Calculated properties

HSE run on Tb3ONSe2 (C2/m), vanadium substituting for Tb, crystallographic site 4i, (x, y, z) = (0.39, 0, 0.06) (remark: further charges may be stable; 4f levels left out) finished: (+/2+) charge transition level above the VBM = 0.86 eV, (+/2+) charge transition level below the CBM = 2.08 eV, (0/+) charge transition level above the VBM = 1.67 eV, (0/+) charge transition level below the CBM = 1.26 eV
r²SCAN run on C15 ZrCo2 (Fd-3m) finished: formation enthalpy = -0.2 eV per atom [expt.: formation enthalpy -107 kJ/mol (298 K, direct synthesis calorimetry)]
r2SCAN+U run on CaFeO(AsO4) (P212121) finished: net spin moment = 0.0 μ_B/atom
r²SCAN run on IrGaAl2 (Cmcm) finished: stiffness matrix element C44 = 11.4 GPa, stiffness matrix element C55 = 92.4 GPa, stiffness matrix element C66 = 63.1 GPa
GGA-PBEsol run on Mg3Ga, (111) film, about 12 Å thick, with Y for the outermost Ga finished: E_vac − E_F = 3.0 eV
r²SCAN run on Cu4AuIn (F-43m) finished: stiffness matrix element C11 = 164 GPa, stiffness matrix element C12 = 119 GPa, stiffness matrix element C44 = 37.7 GPa
r²SCAN run on Li3Mg2OsO6 (C2/m) finished: Weiss constant θ = -110 K
r2SCAN+rVV10 run on Tl3PmAc2S6 (C2/m) finished: electron band mass = 1.10 m0
r2SCAN+rVV10 run on CsLi2TeCl (I4mm) finished: average volume per atom = 28 Å³/atom
r2SCANh run on 2H-MoSe2, structure from r2SCAN with the rVV10 vdW correction finished: calculated E_g^dir = 1.90 eV [expt.: smallest direct gap 1.6 eV (2H)]
r2SCAN+rVV10 run on C14H12Br2N2Pb (C2/c), (20-1) surface plane, Br (out of HBr) termination above H, H, H (out of HBr), PbC14N2H6, HBr, H, H, H, H, HBr and PbC14N2H6 finished: Br surface-atom displacement along the outward normal, referenced to the slab center = -1.00 Å
r²SCAN run on RhSn (P213), at 300 K (remark: metallic, and in good metals electrons carry most of the heat; the lattice part leaves out scattering by electrons, so may be too high) finished: electronic thermal conductivity from the Wiedemann–Franz law at room temperature = 15 W m⁻¹ K⁻¹, κ_lat = 3.3 W m⁻¹ K⁻¹, phonon thermal conductivity of the isotopically pure crystal = 3.3 W m⁻¹ K⁻¹, κ_ph with boundary scattering for 100 nm grains = 2.6 W m⁻¹ K⁻¹, lattice thermal diffusivity α_L = 1.4 mm²/s, isochoric heat capacity per unit volume = 2.32 MJ/(m³ K), specific-heat-weighted anharmonic phonon linewidth in percent of frequency = 1.7